DFT results

crystal; symmetry; case; measured; theory; remark; result
HfWRuC; P-6m2; -; -; PET-MAD-S 1.6 (machine-learned potential); -; lowest optical phonon at the zone centre (negative if imaginary) 38.49 cm⁻¹
tetragonal Sn2CsBrCl4; I4/mcm, #140; -; -; r2SCAN+rVV10; -; formation energy -1.46 eV per atom
TaP; I41md; -; a = 3.319, c = 11.341 Å (NbAs type), density 11.1 g/cm³; GGA-PBEsol; -; "lattice constant a 3.310 Å; lattice constant c 11.29 Å; density 11.38 g/cm³; mean distance to the nearest neighbour 2.512 Å; mean distance from Ta to its 6 nearest neighbours 2.517 Å"
3C-gallium(III) phosphide; -; biaxial ε∥ = -1.5%, (001) plane; unstrained GaP (cubic -43m, F-43m): density 4130 kg/m³; GGA-PBEsol; -; "density 4.228 g/cm³; mean distance to the nearest neighbour 2.342 Å; shortest distance from P to its first shell of neighbours 2.342 Å; longest distance from P to its first shell of neighbours 2.342 Å; strain normal to the (001) plane 1.326 %"
tetragonal ordered Mg0.5Zn0.5O; P4/mmm, #123; strained +3% in shear between [001] and [100]; -; AM05+U; -; mean electron effective mass 0.26 electron masses
monoclinic ordered Hg0.125Zn0.875Se0.5S0.5; Pm, #6; -; -; PBE+D3(BJ); doubtful: it includes the strain energy of another functional's geometry; formation energy -0.68 eV per atom
monoclinic ordered W0.25Mo0.75Te2; Pm, #6; ε_[010] = +1%, uniaxial; -; GGA-PBE; -; density of states within about 0.4 eV of the Fermi level 0.349 states/eV per atom
triclinic K2CsAs7P4; P1, #1; -; -; an optimally tuned hybrid (PBE-based); -; "tuned share of exact exchange at short range 19.9 %; spread of the Wannier function that it's tuned on 3.52 Å²"
half-Heusler CoZrSb; F-43m, #216; same cell size and shape as ZrCoBi; -; r²SCAN; -; largest spin moment on one atom 0.000 μB
Heusler SnNi2Li; -; -; -; r²SCAN; -; "elastic constant C44 80.06 GPa; Poisson's ratio (Hill average) 0.393"
LiMg2AlF8; P312; gap: HSE06, wavelength: 200, thickness: 500; -; r²SCAN; -; calculated Kane energy of the transition across the least direct gap 2.75 eV
Sc4N3H; Pm-3m; -; -; r²SCAN; -; formation energy -1.65 eV per atom
rock-salt SrTe; Fm-3m; -1% uniaxial strain along [001]; -; PW91; -; "energy relative to the unstrained cell 0.959 meV/atom; uniaxial stress, positive in tension -0.777 GPa"
tetragonal BaLiSF; P4/nmm, #129; -; -; r²SCAN; -; electronic permittivity by r2SCAN 3.59
trigonal ZnBeSeTe; P3m1, #156; biaxial ε∥ = -0.5%, (0001) plane; -; optB86b-vdW+U; -; calculated smallest direct gap 1.448 eV
w-BN; P63mc; -1% biaxial strain in the (10-10) plane; "unstrained BN (P63/mmc): thermal conductivity 4.8 W/(m K) (along c, 295 K, time-domain thermoreflectance); unstrained BN (h-BN, P63/mmc): thermal conductivity 390 W/(m K) (in the basal plane, 298 K); unstrained BN (zinc blende, F-43m): thermal conductivity 7.4 W/(cm K), or 740 W/(m K) (300 K, highest experimentally achieved)"; GGA-PBEsol; -; "lowest optical phonon at the zone centre (negative if imaginary) 468.4 cm⁻¹; mean lattice thermal conductivity at 300 K 792.3 W/(m K); lattice thermal conductivity across the c axis at 300 K 808.0 W/(m K); lattice thermal conductivity along the c axis at 300 K 760.9 W/(m K); mean lattice thermal conductivity at 300 K with a single isotope of each element 1446 W/(m K)"
cubic PdNa6I8; Fm-3m, #225; -; -; r2SCAN+rVV10; -; lead of parallel spins over the best other order -19 meV per magnetic atom
hexagonal SnAgPd2; P-6m2, #187; -; -; GGA-PBEsol; -; "density of states within about 0.2 eV of the Fermi level 0.365 states/eV per atom; mean Fermi velocity 6.627 10⁵ m/s; elastic constant C11 115.8 GPa; elastic constant C12 127.8 GPa; elastic constant C13 97.61 GPa; elastic constant C33 181.9 GPa"
hexagonal RbLiMoO4 (rubidium lithium molybdate); P6_3, #173; -; -; an optimally tuned hybrid (PBE-based); -; "tuned share of exact exchange at short range 28.9 %; spread of the Wannier function that it's tuned on 3.18 Å²"
tetragonal Sn2CuNb4Si; I4/mcm, #140; -; -; r²SCAN; -; calculated band gap 0.00 eV
AuFeCr2Te6; R3; neutral Cr vacancy (7-fold site), 30-atom cell; -; r²SCAN; -; "density of states within about 0.4 eV of the Fermi level 0.591 states/eV per atom; spin polarisation near the Fermi level -3.51 %; net spin moment of the cell 22.86 μB; largest spin moment on one atom 3.283 μB"
1T-NiLi2O2; -; -; -; r²SCAN; -; net magnetic moment 0.00 μB per atom
hexagonal NbCuS2; P6_3/mmc, #194; -; -; r²SCAN; -; volume 15.5 Å³ per atom
rhombohedral In3Ni4MnLi2; R3m, #160; -; -; r²SCAN; -; bulk modulus 102 GPa
U2Mo; P6/mmm; -; -; r²SCAN; -; formation energy 0.04 eV per atom
InGaN2; P3m1; on the lattice of InAlN2; In0.5Ga0.5N (alloy, wurtzite, P63mc): band gap 1.75 eV (film, 295 K, optical absorption); GW (G₀W₀@PBE); -; calculated band gap 1.15 eV
monoclinic ordered Zr0.25Hf0.75O2; P2/m, #10; substitutional fluorine on the oxygen site (F_O) (site 3 of 4), 1 out of 16; -; GGA-PBE; -; substitution energy 1.16 eV
rhombohedral NaNCO; R3m, #160; at a pressure of 7.5 GPa; -; LDA; -; hole mass (harmonic mean over directions) 1.775 m_e
tetragonal AlBN2; P-4m2, #115; +4.5% (001) biaxial strain, out-of-plane dimension fixed; -; GGA-PBEsol; -; "energy relative to the unstrained cell 55.79 meV/atom; mean in-plane stress, positive in tension 22.59 GPa"
AlO(OH); Cmc21; -; AlO(OH) (diaspore, Pnma): density 3.378 g/cm³ (298 K, X-ray density); r²SCAN; -; "density 3.12 g/cm³; energy above competing phases 5 meV/atom; cohesive energy 5.39 eV/atom"
Sr3Mn2As2Te2; R-3m; -; -; r²SCAN; -; lead of parallel spins over the best other order -243 meV per magnetic atom
rhombohedral Gd2NaO2F3; R3m, #160; -; -; GGA-PBE; -; net magnetic moment 0.00 μB per atom